Simulation summary

According to DFT-r2SCAN, Ni3Sn4 with Ga on 6 of 12 Sn sites (remark: it fails the test of stability) has a volumetric change from elements to compound of -9.97 %, a ΔH_f of -0.252 eV/atom and an energy with respect to the most stable combination of other phases of 0.085 eV/atom. At the DFT-r2SCAN level, YbZn2P2 (P-3m1) shows a convex hull distance ΔE_hull of 0.0 meV per atom, an atomisation energy per atom of 3.21 eV atom⁻¹, a density of states at the Fermi level of 0.15 per eV per atom, a band-structure Sommerfeld coefficient γ_band of 1.80 mJ/(mol K²), a density of 6.59 g/cm3 and a ΔH_f (incl. SOC) of -0.858 eV atom⁻¹. According to DFT-r2SCAN, LaPt2In (R-3m) has a convex hull distance ΔE_hull of 25 meV per atom, an atomisation energy per atom of 5.43 eV atom⁻¹, a density of states at the Fermi level of 0.49 per eV per atom, a band-structure Sommerfeld coefficient γ_band of 4.64 mJ/(mol K²), a density of 11.91 g/cm3 and a ΔH_f (incl. SOC) of -0.965 eV atom⁻¹. At the DFT-r2SCAN level, SrMg4Ag (Pmma) shows a convex hull distance ΔE_hull of 17 meV per atom, an atomisation energy per atom of 2.05 eV atom⁻¹, a density of states at the Fermi level of 0.48 per eV per atom, a band-structure Sommerfeld coefficient γ_band of 6.72 mJ/(mol K²) and a density of 3.11 g/cm3. At the DFT-r2SCAN level, Ba7Sc(BO3)6 (R-3) shows a vibrational entropy at 50 K of 86 J/(mol K), a vibrational entropy at 100 K of 246 J/(mol K), a vibrational entropy at 200 K of 522 J/(mol K), a vibrational entropy at 298 K of 730 J/(mol K), a vibrational entropy at 600 K of 1178 J/(mol K) and a vibrational entropy at 1000 K of 1552 J/(mol K). At the DFT-r2SCAN level, ScCoGa2 (Cmcm) shows a convex hull distance ΔE_hull of 25 meV per atom, an atomisation energy per atom of 4.11 eV atom⁻¹, a density of states at the Fermi level of 0.72 per eV per atom, a band-structure Sommerfeld coefficient γ_band of 6.76 mJ/(mol K²) and a density of 6.62 g/cm3. According to PBEsol+DMFT, CoRh2Se4 (Fd-3m) has a Sommerfeld constant of 11.333 mJ/(mol K²). According to DFT-r2SCAN, Sc3Ni2Ru (P4/mmm) has a convex hull distance ΔE_hull of 5 meV per atom, an atomisation energy per atom of 5.15 eV atom⁻¹, a density of states at the Fermi level of 0.59 per eV per atom, a band-structure Sommerfeld coefficient γ_band of 8.28 mJ/(mol K²) and a density of 6.18 g/cm3. According to DFT-r2SCAN, pure NiAl has a volumetric change from elements to compound of -11.2 %, a ΔH_f of -130.6 kJ/mol and an energy with respect to the most stable combination of other phases of -11.0 kJ/mol. At the DFT-r2SCAN level, Y6NiRh (Pmc2_1) shows a convex hull distance ΔE_hull of 4 meV per atom, an atomisation energy per atom of 4.71 eV atom⁻¹, a density of states at the Fermi level of 0.94 per eV per atom, a band-structure Sommerfeld coefficient γ_band of 17.68 mJ/(mol K²) and a density of 5.34 g/cm3. At the PET-MAD, harmonic, on a structure that the potential relaxed and DFT didn't level, SrC3 (P63/mmc) shows an upper edge divided by lower edge of the lowest-frequency gap in the phonon spectrum computed with a machine-learning force field (1 without a gap) of 1.28, a zero-point energy from a machine-learned potential of 105.4 meV per atom and a MLIP vibrational entropy S_vib at 298 K of 67.2 J/(mol K). At the DFT-r2SCAN level, BaTaSbO6 (P-31c) shows a vibrational entropy at 50 K of 23.4 J/(mol K), a vibrational entropy at 100 K of 63.9 J/(mol K), a vibrational entropy at 200 K of 136.8 J/(mol K), a vibrational entropy at 298 K of 198.0 J/(mol K), a vibrational entropy at 600 K of 332.1 J/(mol K) and a vibrational entropy at 1000 K of 441.0 J/(mol K). According to r2SCAN+DMFT at 600 K with a fixed double counting, HfTiZnN (Cmcm) has a smaller of the magnetic-ion shares of the valence and conduction band edge states in DMFT, taken as 0 when no gap exists or a wide band sets it of 0.00 % and an electronic heat capacity coefficient by DMFT of 4.44 mJ/(mol K²). According to DFT-r2SCAN, Sr3Au9Sn2 (Immm) has a convex hull distance ΔE_hull of 30 meV per atom, an atomisation energy per atom of 3.61 eV atom⁻¹, a density of states at the Fermi level of 0.29 per eV per atom, a band-structure Sommerfeld coefficient γ_band of 9.7 mJ/(mol K²), a density of 11.68 g/cm3 and a ΔH_f (incl. SOC) of -0.555 eV atom⁻¹. At the DFT-r2SCAN level, FeCo5Pt12 (Cmmm) shows a convex hull distance ΔE_hull of 0.0 meV per atom, an atomisation energy per atom of 5.55 eV atom⁻¹, a density of states at the Fermi level of 0.53 per eV per atom, a band-structure Sommerfeld coefficient γ_band of 22.3 mJ/(mol K²), a density of 17.61 g/cm3 and a ΔH_f (incl. SOC) of -0.170 eV atom⁻¹. According to DFT-r2SCAN, BaMgAuGa2 (Imm2) has a convex hull distance ΔE_hull of 30 meV per atom, an atomisation energy per atom of 3.13 eV atom⁻¹, a density of states at the Fermi level of 0.45 per eV per atom, a band-structure Sommerfeld coefficient γ_band of 5.35 mJ/(mol K²), a density of 6.99 g/cm3 and a ΔH_f (incl. SOC) of -0.568 eV atom⁻¹. According to DFT-r2SCAN, BaSb (P-6m2) has a S_298.15 of 98.86 J/(mol K). At the r2SCAN+U level, ZnFeF4 (Cmmm) shows a heat capacity at constant volume (50 K) of 23.4 J/(mol K), a heat capacity at constant volume (100 K) of 64.8 J/(mol K), a heat capacity at constant volume (200 K) of 111.6 J/(mol K), a heat capacity at constant volume (298 K) of 129.6 J/(mol K), a heat capacity at constant volume (600 K) of 144.0 J/(mol K) and a heat capacity at constant volume (1000 K) of 147.6 J/(mol K). At the DFT-r2SCAN level, titanium dioxide-II (TiO2) shows a vibrational entropy at 50 K of 1.2 J/(mol K), a vibrational entropy at 100 K of 7.5 J/(mol K), a vibrational entropy at 200 K of 27.6 J/(mol K), a vibrational entropy at 298 K of 47.1 J/(mol K), a vibrational entropy at 600 K of 91.2 J/(mol K) and a vibrational entropy at 1000 K of 127.2 J/(mol K). When TiO2 (Pbcn) is measured, the standard entropy is 46.5 J/(mol K) (polycrystal, 298.15 K, relaxation calorimetry). According to DFT-r2SCAN, Ca2YInO (P4/mmm) has a convex hull distance ΔE_hull of 0.0 meV per atom, an atomisation energy per atom of 4.32 eV atom⁻¹, a density of states at the Fermi level of 0.07 per eV per atom, a band-structure Sommerfeld coefficient γ_band of 0.85 mJ/(mol K²) and a density of 4.47 g/cm3. At the r2SCAN, harmonic, at constant volume level, erlichmanite (osmium disulfide) (OsS2) shows a harmonic heat capacity at 298 K by r2SCAN of 62.1 J/(mol K). As measured, it has a heat capacity of 62.18 J/(mol K) (cubic, 298 K). At the DFT-r2SCAN level, Ba6Mg7 (R-3m) shows a convex hull distance ΔE_hull of 56 meV per atom, an atomisation energy per atom of 1.88 eV atom⁻¹, a density of states at the Fermi level of 0.93 per eV per atom, a band-structure Sommerfeld coefficient γ_band of 28.5 mJ/(mol K²) and a density of 3.25 g/cm3. At the DFT-r2SCAN level, Cu5Sn4 alloyed with Pt at 7 of 15 Cu positions shows a volumetric change from elements to compound of -7.04 %, a ΔH_f of -0.3574 eV/atom and an energy with respect to the most stable combination of other phases of 0.0343 eV/atom. According to DFT-r2SCAN, Sr2MgReO6 (C2/m) has a convex hull distance ΔE_hull of 0.0 meV per atom, an atomisation energy per atom of 5.71 eV atom⁻¹, a density of states at the Fermi level of 0.35 per eV per atom, a band-structure Sommerfeld coefficient γ_band of 8.1 mJ/(mol K²), a density of 6.53 g/cm3 and a ΔH_f (incl. SOC) of -2.717 eV atom⁻¹.